{"formula": "TlSr2ScBr8", "sg": "P2/m", "xc": "r2SCAN+rVV10", "atomic volume [Å3/atom]": 35}
{"formula": "Ni2In-type CaF2", "xc": "r²SCAN", "atomic volume [Å3/atom]": 12, "measured": "CaF2 (Fm-3m): volume = 13.50 Å³/atom (100 K, diffraction)"}